crystal  space group  system  theory  remark  result  expt.
Co5In  Cmmm  -  r2SCAN  -  net moment 1.56 μB/atom  -
NiAuZn4  C2/m  -  r2SCAN  -  nearest neighbours (Ni–Zn) 2.57 Å; nearest neighbours (Zn–Zn) 2.57 Å; nearest neighbours (Au–Zn) 2.69 Å  -
BiMgIrO6  P-31c  -  r2SCAN and PBEsol+U  -  highest polar longitudinal frequency 617 cm-1  -
AuSe2  P63/mmc  -  r2SCAN+SOC  -  volume 24.4 Å³/atom  -
Ba3Al2Ge4  C2/m  -  r2SCAN  -  sunlight absorbed by an opaque piece 52 %; daylight through a 10 nm film 22 %; width of hyperbolic range 0.00 eV; mean interband ε2 from 800 to 2500 nm 12  -
Cu4AlP2  P3m1  -  r2SCAN+rVV10  -  energy of formation 0.02 eV/atom  -
CaC18  P-62m  -  r2SCAN+rVV10  -  absorption of a small sphere in water (400 to 700 nm) 24 μm²/μm³; absorption of a small sphere in water (700 to 1350 nm) 16 μm²/μm³  -
Ba2SnS4  P21/c  -  Boltzmann equation in r2SCAN  -  share of the lattice thermal conductivity that is tunnelling between modes at 300 K by the Boltzmann equation in r2SCAN 42.82 %; ratio of the best direction's lattice thermal conductivity to the worst's at 300 K by the Boltzmann equation in r2SCAN 1.16; lattice thermal conductivity in its worst direction at 300 K by the Boltzmann equation in r2SCAN 0.45 W/(m K); mean width of the phonons, as a share of their frequency, at 300 K by the Boltzmann equation in r2SCAN 5.99 %; mean lattice thermal conductivity in r2SCAN at 300 K 0.473 W/(m K)  -
CaAg5  F-43m  -  LDA  -  density of states within about 0.4 eV of the Fermi level 0.408 states/eV per atom  -
TbVO4  I41/amd  -  LAK  -  isotropic shear modulus 52.7 GPa; isotropic Young's modulus 141 GPa; isotropic Poisson's ratio 0.335; elastic constant C11 252 GPa; elastic constant C12 54.0 GPa; elastic constant C13 92.1 GPa  C11 240 GPa, C12 55 GPa
La2FeVO6  P21/c  -  r2SCAN+U  -  shear modulus 74 GPa; Young's modulus 194 GPa  -
Ag5BiF8  I-4m2  -  r2SCAN  -  field gradient Vzz (Bi) 0.68 ×10²¹ V/m²; field gradient's asymmetry (Bi) 0.00; quadrupole coupling size (Bi) 6.93 MHz; highest NQR line (Bi) 1.16 MHz  -
Ba2H3At  P-3m1  -  r2SCAN  -  electron mass (in the ab plane) 0.73 m_e; electron mass (along c) 0.44 m_e  -
Ti6HgBi  Pm-3  (221) surface  r2SCAN  -  surface energy 1.69 J/m2  -
Na2MnCl5  Cmcm  -  r2SCAN+U+rVV10  -  field gradient Vzz (Na) 0.73 ×10²¹ V/m²; field gradient's asymmetry (Na) 0.84; quadrupole coupling size (Na) 1.84 MHz; highest NQR line (Na) 1.02 MHz; field gradient Vzz (Mn) -0.39 ×10²¹ V/m²; field gradient's asymmetry (Mn) 0.10  -
pyrochlore La2Hf2O7  Fd-3m  Zr_La defect  HSE06  -  transition level above valence band (+1/0) 5.02 eV; transition level below conduction band (+1/0) 0.96 eV; transition level above valence band (-2/-3) 5.50 eV; transition level below conduction band (-2/-3) 0.48 eV  -
SrLa2TiN4  Cmcm  -  r2SCAN  -  field gradient Vzz (Sr) -2.16 ×10²¹ V/m²; field gradient's asymmetry (Sr) 0.49; quadrupole coupling size (Sr) 15.9 MHz; highest NQR line (Sr) 2.60 MHz; field gradient Vzz (La) 3.35 ×10²¹ V/m²; field gradient's asymmetry (La) 0.07  -
HfFeMg4  F-43m  -  mBEEF  not the ground state  density of states within about 0.2 eV of the Fermi level 0.478 states/eV per atom; spin polarisation near the Fermi level -5.79 %; largest spin moment on one atom 2.983 μB  -
Cu7As  Fm-3m  -  r2SCAN  -  calculated band gap 0.00 eV  -
I4/mmm Bi2O2Te(103) on P-4m2 InGaP2(100) [zincblende (110)]  -  -  r2SCAN+rVV10 with HSE06 band edges  -  valence offset (film less substrate) 0.364 eV; conduction offset (film less substrate) -1.22 eV  -
HfTiCu  I4mm  +1.5% uniaxial strain along [100]  r2SCAN  -  lowest optical phonon at the zone centre (negative if imaginary) 137.7 cm⁻¹  -
InAsS4  I-4  -  r2SCAN+rVV10  -  rms displacement along one axis at 0 K (In) 0.044 Å; rms displacement along one axis at 0 K (As) 0.043 Å; rms displacement along one axis at 0 K (S) 0.059 Å  -
Y8CN3  R-3m  -  r2SCAN  -  bulk modulus 75 GPa  -
AgPd2Se3  P-3m1  -  r2SCAN  -  volume 20.5 Å³/atom  -